First-principles data

Ag<sub>2</sub>SnTeS<sub>2</sub> (space group Imm2, orthorhombic) / r2SCAN+rVV10 shifted to the HSE06 gap / calculated onset energy in excess of the band gap E<sub>g</sub>: 0.06 eV / direct absorption edge (α = 10 μm⁻¹): 2.03 eV / optical absorption coefficient for vertical transitions at a wavelength of 589 nm: 11 per μm / ideal solar conversion efficiency of a 0.5 micron thick PV cell without phonon-assisted absorption: 28.4 %
SrNb<sub>8</sub>O<sub>14</sub> (space group Pbam, orthorhombic), electrons as charge carriers / r2SCAN with spin–orbit coupling (remark: The undoped crystal's own electrons and holes change the coefficient by 10 μV/K or more up to 10¹⁹ per cm³ at 600 K and up to 10²⁰ at 900 K, and the second set's often at heavier doping and lower temperature too. Those values hang on the gap, and on giving electrons and holes the same relaxation time. r2SCAN usually makes a gap too narrow. HSE06 gives these bands a gap of 0.92 eV) / Seebeck coefficient α for a doping density of 1e+18/cm³ at 900 K: -217 μV K⁻¹ / Seebeck coefficient α for a doping density of 1e+19/cm³ at 900 K: -223 μV K⁻¹ / Seebeck coefficient α for a doping density of 1e+20/cm³ at 900 K: -242 μV K⁻¹ / Seebeck coefficient α for a doping density of 1e+21/cm³ at 900 K: -110 μV K⁻¹
dihafnium nitride (space group R-3m, rhombohedral), (10-17)-oriented surface / r2SCAN / specific surface energy: 1.99 J/m2
LuNi<sub>2</sub>O<sub>4</sub> (space group Fd-3m, cubic) / r2SCAN+U / Fermi-level density of states: 0.49 per eV per atom
La8O8Te3Se (space group P4/mmm), at 300 K / r2SCAN / third- to second-order force ratio F<sub>3</sub>/F<sub>2</sub> in percent at classical thermal displacements: 14 / percentage contribution of four-phonon processes to the scattering of heat-carrying phonons: 11
copper(II) hydrogen phosphate (space group R-3, rhombohedral) / r2SCAN shifted to the HSE06 gap / index of refraction at 589 nm for light polarized perpendicular to the c-axis: 1.63 / refractive index along the c axis at 589 nm: 1.66
LaBiAl<sub>2</sub>O<sub>6</sub> (space group P4/mmm, tetragonal) / GW (G0W0 from HSE06) / calculated VBM–CBM gap: 4.55 eV
Cu2CoScO5 (space group Pna21) / r2SCAN+U / calculated direct band gap: 0.64 eV
CsHg(NO<sub>3</sub>)Cl<sub>2</sub> (space group P6<sub>3</sub>/mmc, hexagonal) / HSE06 / electronic contribution to the dielectric constant: 2.66 / index of refraction: 1.63 / Δn: 0.050 / below-gap reflectance: 0.058 / optical polarizability: 14.9 Å³ per formula unit; vs measured: size of the birefringence = 0.145 (at 546 nm)
Pd8SnAs2 (space group P-1) / r2SCAN / Pd 4d electron count per atom (filled states): 9.3 / DOS-weighted average of E − E<sub>F</sub> over occupied Pd 4d states: -2.92 eV / Sn 5s electron count per atom (filled states): 1.4 / DOS-weighted average of E − E<sub>F</sub> over occupied Sn 5s states: -8.08 eV / Sn 5p electron count per atom (filled states): 2.5 / DOS-weighted average of E − E<sub>F</sub> over occupied Sn 5p states: -3.83 eV
Ni2CuGa (space group P4/mmm), on the lattice of Pt2CuGa / PBEsol / density of states within about 0.2 eV of the Fermi energy: 0.378 states/eV per atom / maximum local spin moment: 0.000 μB
CsAg2SbCl6 (space group R3) / r2SCAN+rVV10 / conduction-band effective mass: 1.90 m_0
Ca2Pd2Au5In (space group P4/mbm) / r2SCAN / CIELAB lightness L*: 81 / CIELAB a*: 5 / CIELAB b*: 8 / CIELAB chroma: 10
Ge<sub>7</sub>F<sub>16</sub> (space group Cc, monoclinic) / r2SCAN+rVV10 / rigidity modulus: 13.7 GPa / Young's modulus of elasticity: 34.6 GPa / Poisson's ratio: 0.26 / density ρ: 4.09 g/cm^3 / K: 24.0 GPa / elastic anisotropy index Aᵁ: 0.40
Sn<sub>3</sub>W(PO<sub>4</sub>)<sub>6</sub> (space group R3, rhombohedral) / r2SCAN with spin–orbit coupling / spin splitting ΔE<sub>VB</sub>: 7 meV / Δ<sub>SO</sub> (conduction band): 0.48 eV / conduction-band spin splitting: 10 meV / coefficient α of the linear-in-k spin splitting in the conduction band: 0.09 eV Å
Ca2GeS4 (space group P21/m), -2.4% uniaxial strain along [001] / r2SCAN / total energy per atom referenced to zero strain: 3.296 meV atom⁻¹ / σ<sub>uniaxial</sub> (tensile > 0): -1.863 GPa
A7 phosphorus (space group R-3m, rhombohedral), (0001) in-plane biaxial strain of -1% / HSE06+D3(BJ) / calculated VBM–CBM gap: 0.00 eV; vs measured: unstrained P (black phosphorus, Cmce): band gap = 0.36 eV (powder, microwave conductivity)
PrNiSb<sub>2</sub> (space group P4/nmm, tetragonal) / r2SCAN / unscreened plasma frequency: 3.66 eV / v<sub>F</sub>,rms: 4.62 ×10⁵ m/s / ρλ: 18.9 ×10⁻¹⁶ Ω m² / smallest intraband plasma frequency: 2.12 eV / maximum Drude plasma frequency: 4.22 eV / ρ<sub>0λ</sub> along the best axis: 14.7 ×10⁻¹⁶ Ω m²
Fd-3m C(100) on Fm-3m MgSe(100) / r2SCAN+rVV10 / shortest interfacial contact distance: 1.97 Å
TaNi<sub>6</sub>Al (space group P4/mmm, tetragonal) / r2SCAN (remark: without LO-TO splitting) / highest-frequency Γ mode without LO–TO splitting: 331 cm^-1
C<sub>6</sub>H<sub>12</sub>PN<sub>3</sub> (space group R3m, rhombohedral) / HSE06 / calculated VBM–CBM gap: 5.09 eV
Li<sub>2</sub>PbSiO<sub>4</sub> (space group I-42m, tetragonal) / AFQMC on cohesion (with the RPA's size correction) / E<sub>coh</sub> (AFQMC): 5.15 eV per atom / ratio of the correlation contribution to the total cohesive energy: 37 %
Ca<sub>4</sub>BiAsO (space group I4mm, tetragonal), electrons as charge carriers / r2SCAN with spin–orbit coupling / Seebeck coefficient α for a doping density of 1e+18/cm³ at 600 K: -462 μV K⁻¹ / Seebeck coefficient α for a doping density of 1e+19/cm³ at 600 K: -269 μV K⁻¹ / Seebeck coefficient α for a doping density of 1e+20/cm³ at 600 K: -115 μV K⁻¹ / Seebeck coefficient α for a doping density of 1e+21/cm³ at 600 K: -58 μV K⁻¹
K<sub>3</sub>TcN<sub>3</sub> (space group P2<sub>1</sub>/c, monoclinic), point defect H<sub>i</sub> / r2SCAN, against HSE06's band edges / donor ionization energy ΔE<sub>D</sub> from the conduction band edge: 1.15 eV / distance of the deepest charge transition level from the closer band edge: 1.15 eV / defect acceptor level above the valence band edge: 1.43 eV
Hf3Zr3In2 (space group Pmmm) / r2SCAN / total DOS at the Fermi energy calculated with SOC: 0.74 per eV per atom
Ca<sub>2</sub>MgZn<sub>2</sub> (space group Cmmm, orthorhombic) / r2SCAN / CIELAB lightness L*: 87 / CIELAB a*: -4 / CIELAB b*: 8 / CIELAB chroma: 9
BaMn2Ge2 (space group I4/mmm), neutral Ge vacancy, Ge-rich / r2SCAN / formation energy of the unrelaxed defect: 2.34 eV / change in net magnetisation: 0.0 μB
Rb<sub>2</sub>YPuO<sub>6</sub> (space group Fm-3m, cubic), temperature: 300 K / r2SCAN / κ<sub>lat</sub>: 6.8 W/mK / lattice thermal conductivity without isotope scattering: 6.8 W/mK / phonon thermal conductivity for a grain size of 100 nm: 4.9 W/mK / phonon thermal diffusivity: 3.0 mm²/s / C<sub>V</sub> per unit volume: 2.24 MJ/(m³ K) / heat-capacity-weighted anharmonic linewidth (% of frequency): 1.6
BaCaGe<sub>4</sub> (space group Immm, orthorhombic) / r2SCAN / ε<sub>1</sub> at 633 nm: 2.5 / imaginary part of the relative permittivity at 633 nm: 8.6
Ca<sub>3</sub>IrO<sub>6</sub> (space group P2<sub>1</sub>/c, monoclinic) / r2SCAN / calculated VBM–CBM gap: 0.66 eV
diamond-cubic germanium, interstitial boron (B<sub>i</sub>) diffusion, singly positive / HSE06 / migration energy barrier for 3D percolation: 0.52 eV
MgTi(PO<sub>4</sub>)<sub>2</sub> (space group C2/m, monoclinic), (0 0 1)-oriented surface / r2SCAN (remark: may be polar) / specific surface energy: 2.25 J/m2